Computed values

Within LDA, ⅔ CN + ⅓ SiH3 on the C face of 3C-SiC(111) at −0.5% strain (remark: counted from the hydrogen-terminated face) is found to have an induced surface stress Δσ_s of -4.84 N/m.
Ag₂PS₃ (P3̄1m) was studied in r2SCANh, where its calculated smallest valence-to-conduction band separation at the same k-point equals 1.78 eV, its mass per unit volume equals 4.79 g/cm^3 and its ΔE vs. competing phases equals 37 meV per atom.
Within r2SCAN+rVV10, ThPd₂H (I4/mmm) is found to have a net transport spin polarization along the majority-spin direction of 0.0 %, a square root of the Fermi-surface average of v_F² of 4.35 10⁵ m/s, a minimum directional plasma frequency of 2.99 eV, a resistivity × mean free path (ρλ) of 15.0 10⁻¹⁶ Ω m², a ρλ along the best axis of 12.6 10⁻¹⁶ Ω m² and a ρλ figure of merit along the least favorable axis of 24.2 10⁻¹⁶ Ω m².
CaF2 (Fm-3m) (-3% biaxial strain in the (001) plane) was studied in PBE+D3(BJ), where its cell volume per atom equals 13 Å^3/atom. Experimentally, unstrained CaF2 (Fm-3m) has a volume of 13.58 Å³/atom (diffraction).
Within DFT (r2SCAN), ScRh3 (Pm-3m) is found to have an electrical resistivity at 300 K of 14 μΩ cm.
Within DFT-PBEsol, Cd2GeSiO6 (R3) is found to have a static dielectric constant of 13.
Within MACE-MPA-0 (machine-learned potential), InB₃N₄ (P4̄3m) ((001) biaxial strain, ε = -0.75%) is found to have a cell volume per atom of 8 Å^3/atom.
Ta₃NbO₈ (C2) was studied in DFT (r2SCAN), where its magnetic moment per atom equals 0.0 μ_B/atom.
Within DFT-PBEsol, MgAl (Fd3̄m) (using the LiAl cell parameters) (remark: doubtful) is found to have a mean carrier speed at the Fermi energy of 10.18 10⁵ m/s.
Within DFT (r2SCAN), Mg₂Pt₄Si (P4/mmm) is found to have a formation energy per atom of -0.8 eV per atom.
Within PET-OMat-S (machine-learned potential), SnPbGe2P2As2 (Cm) (1 + 1 superlattice) is found to have a G_Hill of 20.83 GPa, a VRH Young's modulus of 54.39 GPa, a polycrystalline Poisson's ratio ν (Hill average) of 0.306, a longitudinal sound speed in the polycrystalline material of 3.442 km/s, a polycrystalline transverse sound velocity of 1.820 km/s and an elastic Debye temperature θ_D of 214.4 K.
CrRh₂Te₄ (C2/m) was studied in DFT (r2SCAN), where its largest atomic magnetic moment equals 3.55 Bohr magnetons, its magnetization equals 0.00 T, its abs(P(E_F)) equals 0.0 % and its ferromagnetic stabilization energy relative to the lowest competing magnetic order equals -18 meV per magnetic atom.
Within DFT (r2SCAN), Na2HgSn (P63/mmc) is found to have a magnetic moment per atom of 0.0 μ_B/atom.
sodium-doped SnSe with a dopant concentration of 10^19.9 cm⁻³, annealed at 275 °C after growth at 700 °C, an anion share of 1 and a hydrogen partial pressure of 10^−2.5 bar was studied in r2SCAN, where its log10 of the free hole concentration p in cm⁻³ equals 20.43, its acceptor level E_A equals 0.00104 eV, its decimal logarithm of the compensation charge density in cm⁻³ equals 16 and its chemical-potential supersaturation equals -0.245 eV.
beta-Ga₂Se₃ was studied in r2SCAN+rVV10, where its maximum eigenvalue of the hole effective-mass tensor equals 4.15 m0, its energy separation to the next band at the valence band maximum equals 0.23 eV, its minimum CB to CB+1 separation ΔE_min around the CBM equals 0.43 eV and its minimum splitting between the top two valence bands near the VBM equals 0.15 eV.
LiCaC2N (Cm) was studied in DFT-PBEsol, where its calculated smallest valence-to-conduction band separation at the same k-point equals 2.59 eV.